Calculated properties

Q: What does r²SCAN give for BaTaF₇ [No. 205]?
A: The dE_g/dP is 16.7 meV/GPa, the calculated volumetric deformation potential of the energy gap is -0.88 eV, the calculated change in the smallest direct energy gap per unit volumetric strain is -0.89 eV and the hydrostatic bulk modulus is 52.3 GPa.

Task: estimate the r²SCAN+U result for Ba$_{2}$MnSnO$_{6}$ [Fm-3m].
Answer: dE_g/dP 46.6 meV/GPa, calculated volumetric deformation potential of the energy gap -7.58 eV, calculated change in the smallest direct energy gap per unit volumetric strain -7.76 eV, d ln M/d ln V 0.66 and hydrostatic bulk modulus 163 GPa

Task: estimate the r²SCAN+rVV10 result for orthorhombic CuGeO$_{3}$.
Answer: dE_g/dP -37.9 meV/GPa, calculated volumetric deformation potential of the energy gap 1.83 eV, calculated change in the smallest direct energy gap per unit volumetric strain 0.27 eV, d ln M/d ln V -0.01 and hydrostatic bulk modulus 48.2 GPa
Experimentally, CuGeO3 (Pmma) has a bulk modulus of 40 GPa (energy-dispersive synchrotron X-ray diffraction).

Task: estimate the r²SCAN result for Na$_{2}$W$_{4}$O$_{13}$ [C2/m].
Answer: dE_g/dP -7.7 meV/GPa, calculated volumetric deformation potential of the energy gap 0.45 eV, calculated change in the smallest direct energy gap per unit volumetric strain 1.34 eV and hydrostatic bulk modulus 58.1 GPa

Q: What does r²SCAN+U give for rhombohedral La$_{2}$NiMnO$_{6}$ [R-3]?
A: The dE_g/dP is 7.4 meV/GPa, the calculated volumetric deformation potential of the energy gap is -1.32 eV, the calculated change in the smallest direct energy gap per unit volumetric strain is -1.73 eV, the d ln M/d ln V is 0.22 and the hydrostatic bulk modulus is 179 GPa.

Q: What does r²SCAN give for Ag$_{4}$MnGe$_{2}$S$_{7}$ [Cc]?
A: The dE_g/dP is 53.0 meV/GPa, the calculated volumetric deformation potential of the energy gap is -2.90 eV, the calculated change in the smallest direct energy gap per unit volumetric strain is -2.90 eV, the d ln M/d ln V is 0.04 and the hydrostatic bulk modulus is 54.7 GPa.

Q: What does r²SCAN+U give for CrO(PO$_{4}$) [Pnma]?
A: The dE_g/dP is -55.2 meV/GPa, the calculated volumetric deformation potential of the energy gap is 1.73 eV, the calculated change in the smallest direct energy gap per unit volumetric strain is 1.73 eV, the d ln M/d ln V is -0.01 and the hydrostatic bulk modulus is 31.3 GPa.

Task: estimate the r²SCAN+rVV10 result for Sr$_{4}$SnTe$_{5}$ [I4].
Answer: dE_g/dP -111 meV/GPa, calculated volumetric deformation potential of the energy gap 3.97 eV, calculated change in the smallest direct energy gap per unit volumetric strain 3.83 eV and hydrostatic bulk modulus 35.8 GPa

Q: What does r²SCAN+rVV10 give for YAlTe$_{2}$ [Pm]?
A: The dE_g/dP is -49.2 meV/GPa, the calculated volumetric deformation potential of the energy gap is 2.74 eV, the calculated change in the smallest direct energy gap per unit volumetric strain is 2.65 eV and the hydrostatic bulk modulus is 55.7 GPa.

Task: estimate the r²SCAN result for YF3 [Pm-3m].
Answer: dE_g/dP 30.8 meV/GPa, calculated volumetric deformation potential of the energy gap -2.39 eV and hydrostatic bulk modulus 77.6 GPa

Q: What does r²SCAN+U give for Ba$_{3}$Mn$_{2}$RuO$_{9}$ [R3m]?
A: The dE_g/dP is -3.8 meV/GPa, the calculated volumetric deformation potential of the energy gap is 0.43 eV, the calculated change in the smallest direct energy gap per unit volumetric strain is 0.53 eV, the d ln M/d ln V is 0.49 and the hydrostatic bulk modulus is 115 GPa.

Q: What does r²SCAN give for BaSm2CuO5 [Pnma] (remark: 4f levels left out; 4f moments left out)?
A: The dE_g/dP is 0.8 meV/GPa, the calculated volumetric deformation potential of the energy gap is -0.10 eV, the calculated change in the smallest direct energy gap per unit volumetric strain is 0.14 eV, the d ln M/d ln V is 0.05 and the hydrostatic bulk modulus is 124 GPa.

Task: estimate the r²SCAN result for tetragonal GdNbO$_{4}$.
Answer: dE_g/dP 0.5 meV/GPa, calculated volumetric deformation potential of the energy gap -0.06 eV, calculated change in the smallest direct energy gap per unit volumetric strain -0.81 eV, d ln M/d ln V 0.02 and hydrostatic bulk modulus 134 GPa
When GdNbO4 (C2/c) is measured, the bulk modulus is 164 GPa (powder, high-pressure X-ray diffraction).

Q: What does r²SCAN give for Bi2W2O9 [Pbcn]?
A: The dE_g/dP is -59.1 meV/GPa, the calculated volumetric deformation potential of the energy gap is 4.03 eV, the calculated change in the smallest direct energy gap per unit volumetric strain is 3.57 eV and the hydrostatic bulk modulus is 68.2 GPa.

Q: What does r²SCAN+rVV10 give for C$_{10}$H$_{14}$O$_{5}$ [P-1]?
A: The dE_g/dP is -53.5 meV/GPa, the calculated volumetric deformation potential of the energy gap is 0.66 eV, the calculated change in the smallest direct energy gap per unit volumetric strain is 0.66 eV and the hydrostatic bulk modulus is 12.3 GPa.

Q: What does r²SCAN+rVV10 give for BaLa$_{2}$Ge$_{2}$S$_{8}$ [Cc]?
A: The dE_g/dP is -32.9 meV/GPa, the calculated volumetric deformation potential of the energy gap is 1.35 eV, the calculated change in the smallest direct energy gap per unit volumetric strain is 0.70 eV and the hydrostatic bulk modulus is 41.1 GPa.

Q: What does r²SCAN give for Ca$_{4}$FeN$_{4}$ [Ibca]?
A: The dE_g/dP is -8.2 meV/GPa, the calculated volumetric deformation potential of the energy gap is 0.79 eV, the calculated change in the smallest direct energy gap per unit volumetric strain is 1.42 eV, the d ln M/d ln V is 0.20 and the hydrostatic bulk modulus is 96.4 GPa.

Task: estimate the r²SCAN+rVV10 result for Ga₂TeSeS [No. 9].
Answer: dE_g/dP 43.4 meV/GPa, calculated volumetric deformation potential of the energy gap -1.42 eV, calculated change in the smallest direct energy gap per unit volumetric strain -1.42 eV and hydrostatic bulk modulus 32.6 GPa

Q: What does r²SCAN give for Ca2SF2 [P-3m1]?
A: The dE_g/dP is 27.4 meV/GPa, the calculated volumetric deformation potential of the energy gap is -1.99 eV, the calculated change in the smallest direct energy gap per unit volumetric strain is -2.03 eV and the hydrostatic bulk modulus is 72.6 GPa.

Q: What does r²SCAN+U give for BaLaCoNbO6 [P1]?
A: The dE_g/dP is -22.3 meV/GPa, the calculated volumetric deformation potential of the energy gap is 3.27 eV, the calculated change in the smallest direct energy gap per unit volumetric strain is 3.11 eV, the d ln M/d ln V is 0.00 and the hydrostatic bulk modulus is 146 GPa.

Task: estimate the r²SCAN+rVV10 result for HgIn$_{4}$P$_{4}$S [R3m].
Answer: dE_g/dP 54.7 meV/GPa, calculated volumetric deformation potential of the energy gap -3.76 eV, calculated change in the smallest direct energy gap per unit volumetric strain -3.76 eV and hydrostatic bulk modulus 68.7 GPa

Q: What does r²SCAN+rVV10 give for RbPbLaCl$_{6}$ [P-31c]?
A: The dE_g/dP is 2.4 meV/GPa, the calculated volumetric deformation potential of the energy gap is -0.03 eV, the calculated change in the smallest direct energy gap per unit volumetric strain is -0.10 eV and the hydrostatic bulk modulus is 12.4 GPa.

Task: estimate the r²SCAN+rVV10 result for C$_{10}$H$_{11}$FINO$_{2}$ [P-1].
Answer: dE_g/dP -112 meV/GPa, calculated volumetric deformation potential of the energy gap 1.25 eV, calculated change in the smallest direct energy gap per unit volumetric strain 1.42 eV and hydrostatic bulk modulus 11.2 GPa

Task: estimate the r²SCAN+rVV10 result for C$_{4}$H$_{18}$N$_{2}$O$_{9}$P$_{2}$Zn [P-1].
Answer: dE_g/dP 134 meV/GPa, calculated volumetric deformation potential of the energy gap -3.73 eV, calculated change in the smallest direct energy gap per unit volumetric strain -3.83 eV and hydrostatic bulk modulus 28.0 GPa

Q: What does r²SCAN give for La$_{2}$CuAlS$_{5}$ [Cmc2$_{1}$]?
A: The dE_g/dP is -30.3 meV/GPa, the calculated volumetric deformation potential of the energy gap is 2.10 eV, the calculated change in the smallest direct energy gap per unit volumetric strain is 1.12 eV and the hydrostatic bulk modulus is 69.5 GPa.

Task: estimate the r²SCAN+rVV10 result for ordered Mg$_{0.25}$Cd$_{0.5}$Zn$_{0.25}$Te [I-4].
Answer: dE_g/dP 88.7 meV/GPa, calculated volumetric deformation potential of the energy gap -3.87 eV, calculated change in the smallest direct energy gap per unit volumetric strain -3.87 eV and hydrostatic bulk modulus 43.7 GPa

Task: estimate the r²SCAN result for Ba$_{3}$BP$_{3}$O$_{12}$ [Ibca].
Answer: dE_g/dP 63.1 meV/GPa, calculated volumetric deformation potential of the energy gap -4.14 eV, calculated change in the smallest direct energy gap per unit volumetric strain -4.11 eV and hydrostatic bulk modulus 65.6 GPa

Task: estimate the r²SCAN+U result for CaLaV$_{2}$O$_{6}$ [Pm].
Answer: dE_g/dP -13.0 meV/GPa, calculated volumetric deformation potential of the energy gap 2.42 eV, calculated change in the smallest direct energy gap per unit volumetric strain 1.59 eV, d ln M/d ln V 0.36 and hydrostatic bulk modulus 186 GPa

Task: estimate the r²SCAN result for Cu$_{2}$InBSe$_{4}$ [I-4].
Answer: dE_g/dP 55.6 meV/GPa, calculated volumetric deformation potential of the energy gap -4.17 eV, calculated change in the smallest direct energy gap per unit volumetric strain -4.17 eV and hydrostatic bulk modulus 75.1 GPa

Task: estimate the r²SCAN result for xenotime-type LuPO$_{4}$.
Answer: dE_g/dP 52.5 meV/GPa, calculated volumetric deformation potential of the energy gap -8.30 eV, calculated change in the smallest direct energy gap per unit volumetric strain -8.30 eV and hydrostatic bulk modulus 158 GPa
Experimentally, it has a bulk modulus of 169.3 GPa (Hill average of elastic constants measured by Brillouin scattering).

Task: estimate the r²SCAN result for Y$_{3}$Al$_{5}$S$_{12}$ [Ia-3d].
Answer: dE_g/dP -9.7 meV/GPa, calculated volumetric deformation potential of the energy gap 0.82 eV, calculated change in the smallest direct energy gap per unit volumetric strain 0.82 eV and hydrostatic bulk modulus 84.5 GPa

Q: What does r²SCAN give for BaTh(PO₄)₂ [No. 15]?
A: The dE_g/dP is 38.4 meV/GPa, the calculated volumetric deformation potential of the energy gap is -2.84 eV, the calculated change in the smallest direct energy gap per unit volumetric strain is -2.79 eV and the hydrostatic bulk modulus is 74.0 GPa.